When CaMg2Pd2As2 in R-3m is calculated with r2SCAN, the palladium 4d occupation number per atom is 9.5, the centroid of the occupied Pd 4d PDOS (E$_F$ = 0) is -3.31 eV, the arsenic 4s occupation number per atom is 1.7, the centroid of the occupied As 4s PDOS (E$_F$ = 0) is -11.62 eV, the arsenic 4p occupation number per atom is 4.4 and the centroid of the occupied As 4p PDOS (E$_F$ = 0) is -3.61 eV. When Sr$_3$AcFe$_2$O$_8$ in Amm2 is calculated with r2SCAN+U, the Sr-projected mean phonon frequency is 140 1/cm, the Fe-projected mean phonon frequency is 281 1/cm, the Ac-projected mean phonon frequency is 103 1/cm and the O-projected mean phonon frequency is 347 1/cm. When IrAlO$_4$ in I4$_1$md (at 5 gigapascals) is calculated with PBEsol, the average volume per atom is 9.6 Å³/atom. When mobile electrons in ZnInGaSe$_2$S$_2$ in P1 is calculated with r2SCAN + SOC, the thermoelectric power at 600 K and a carrier density of 1e+18 cm⁻³ is -381 μV/K, the thermoelectric power at 600 K and a carrier density of 1e+19 cm⁻³ is -194 μV/K and the thermoelectric power at 600 K and a carrier density of 1e+20 cm⁻³ is -64 μV/K. When GaSCl in Pmn2$_1$ (for T = 300 K) is calculated with r2SCAN+rVV10, the wavenumber below which modes carry 50% of the heat in a polycrystal with 100 nm grains is 69 1/cm and the wavenumber below which modes carry 90% of the heat in a polycrystal with 100 nm grains is 159 1/cm. When the (111) surface of pyrite-type OsS2 in Pa-3 (ending in 3 S over S) is calculated with r2SCAN, the scalar surface stress ½ Tr f (positive if tensile) is 3.6 N/m. We ran r2SCAN on Er$_2$Mn$_3$Si$_5$ in P4/mnc and found that its average volume per atom is 15.2 Å³/atom. As measured, it has a volume of 15.05 Å³/atom (diffraction). When Ba$_2$OIF in Cmme is calculated with r2SCAN+rVV10, the magnitude of e²qQ/h at the O site is 0.609 MHz, the highest-frequency O NQR line is 0.167 MHz, the V$_{zz}$(I) is -2.93 ×10²¹ V/m², the η$_Q$(I) is 0.21, the magnitude of e²qQ/h at the I site is 48.7 MHz and the highest-frequency I NQR line is 14.5 MHz. We ran OFR2 on Pt$_2$CuAl$_4$ in I4/mmm and found that its electronic density of states near the Fermi level (within about 0.2 eV) is 0.312 states/eV per atom. We ran r2SCAN on ThCr2Si2-type SrCo$_2$Si$_2$ (under biaxial strain of -1% in the (001) plane) and found that its lattice parameter along the a axis is 3.865 Å, its unit cell dimension c is 11.02 Å, its D$_{calc}$ is 5.282 g/cm3, its average nearest-neighbor distance ⟨d$_{NN}$⟩ is 2.421 Å, its minimum first-shell coordination distance d$_{min}$ of Sr is 3.189 Å and its maximum first-shell Sr–neighbour separation r$_{max}$ is 3.364 Å. When unstrained SrCo2Si2 (I4/mmm) is measured, a = 3.974 Å (powder X-ray diffraction). When ZrIr$_2$Co in P4/mmm (under biaxial strain of -3.6% in the (100) plane) is calculated with mBEEF, the calculated band gap E$_g$ is 0.00 eV. We ran PET-OMat-S (machine-learned potential) on Pd$_2$Cu$_4$Ag in Cm and found that its formation enthalpy is -0.06 eV atom⁻¹. When Fe$_5$Sn in P$\bar{3}$m1 is calculated with r2SCAN, the V$_{zz}$(Sn) is -1.84 ×10²¹ V/m² and the η$_Q$(Sn) is 0.00. When SrCuMn$_2$Se$_4$ in Cmcm is calculated with r2SCAN, the V$_{zz}$(Sr) is -2.22 ×10²¹ V/m², the η$_Q$(Sr) is 0.83, the magnitude of e²qQ/h at the Sr site is 16.3 MHz, the highest-frequency Sr NQR line is 2.56 MHz, the V$_{zz}$(Cu) is -2.66 ×10²¹ V/m² and the η$_Q$(Cu) is 0.92. We ran r2SCAN on TaCo$_4$Ga$_3$ in I4/mmm and found that its average volume per atom is 12.3 Å³/atom. We ran HSE06 on W$_4$Mo$_3$ in R$\bar{3}$m (under biaxial strain of +1.2% in the (0001) plane) and found that its calculated band gap E$_g$ is 0.00 eV. When orthorhombic As$_2$O$_5$ is calculated with r2SCAN, the K$_0$ is 97 GPa. When it is measured, the bulk modulus is 78.1 GPa. When Zn$_4$B$_6$O$_{13}$ in I$\bar{4}$3m is calculated with r2SCAN (remark: signs depend on the cell's orientation), the piezoelectric charge constant (d$_{14}$) is -1.5 pC/N. We ran r2SCAN+U on RaCeMn$_2$O$_5$ in P4/mmm and found that its ε$_1$ at 633 nm is 4.0 and its imaginary part of the dielectric function at 633 nm is 0.37. We ran r2SCAN on stannite Cu$_2$HgSnSe$_4$ and found that its formation enthalpy is -0.33 eV atom⁻¹. When InAl$_2$P$_3$ in Cc (for T = 600 K) is calculated with r2SCAN, the wavenumber below which modes carry 50% of the heat in a polycrystal with 100 nm grains is 72 1/cm and the wavenumber below which modes carry 90% of the heat in a polycrystal with 100 nm grains is 208 1/cm. When Fe6RhPt in P4/mmm is calculated with r2SCAN, the imaginary part of the interband dielectric function at 0.5 eV is 86, the imaginary part of the interband dielectric function at 0.75 eV is 49, the imaginary part of the interband dielectric function at 1 eV is 32, the imaginary part of the interband dielectric function at 1.25 eV is 28, the imaginary part of the interband dielectric function at 1.5 eV is 23 and the imaginary part of the interband dielectric function at 2 eV is 22. We ran LDA on a (110)-oriented surface of CsVCl$_6$ in F$\bar{4}$3m (14.2 Å thick) and found that its valence band maximum below the vacuum level is 7.14 eV. When the (10-10) surface of SrZn2F6 in P-31m (ending in half a plane of SrF2 over Zn, from the bulk band edges) is calculated with r2SCAN, the surface electron affinity χ is 2.55 eV. When HfVGe in P4/nmm is calculated with r2SCAN, the logarithmic derivative of the magnetic moment with respect to volume is 11.9 and the B is 145 GPa. We ran r2SCAN+rVV10 with HSE06 band edges on I41/amd GdVO4(100) on F-43m CdTe(110) (remark: 4f levels left out) and found that its valence band offset ΔE$_v$ (positive if lower in the substrate) is -3.18 eV and its conduction band offset ΔE$_c$ (positive if lower in the substrate) is -0.01 eV. We ran PET-OMATPES (a learned potential that was trained on r2SCAN), at its own relaxed structure and not DFT's on Lu5Ge3 in P63/mcm and found that its formation enthalpy is -0.90 eV atom⁻¹. In experiments on Lu5Ge3 (P63/mcm), the formation enthalpy is -745 kJ/mol (at 298 K). When Ca$_2$Rh$_3$PtAs$_4$ in P$\bar{4}$m2 is calculated with r2SCAN, the Ca 3d projected DOS at the Fermi level (states/eV per Ca atom) is 0.28, the Rh 4d projected DOS at the Fermi level (states/eV per Rh atom) is 0.75, the Pt 5d projected DOS at the Fermi level (states/eV per Pt atom) is 0.59, the As 4s projected DOS at the Fermi level (states/eV per As atom) is 0.068 and the As 4p projected DOS at the Fermi level (states/eV per As atom) is 0.39. When Sn2VI6 in C2/m is calculated with r2SCAN+U+rVV10, the occupied I 5p band centre relative to the VBM is -2.82 eV. We ran r2SCAN on Ca$_2$PdF$_6$ in P4$_2$/mnm and found that its magnetic transition temperature (MFA) is 5.0 K, its Weiss constant θ is -4.5 K, its bandwidth of the spin-wave dispersion is 1.3 meV and its largest spin-wave velocity is 1.1 km/s. When Ru2MnSn in Fm-3m is calculated with r2SCAN, the shear modulus μ is 109 GPa, the elastic modulus is 277 GPa, the Poisson ratio (ν) is 0.27, the D$_{calc}$ is 10.4 g/cm3, the B is 204 GPa and the elastic anisotropy index Aᵁ is 0.25. When electrons trapped by the film itself in amorphous La2O3 is calculated with HSE06 (remark: this method failed its lab check; a learned potential made the glass), the site-to-site spread (1σ) of the (0/-1) transition level above the valence band maximum is 0.18 eV, the site-to-site spread (1σ) of the (-1/-2) transition level above the valence band maximum is 0.14 eV and the site-to-site spread (1σ) of the (0/-2) transition level above the valence band maximum is 0.11 eV.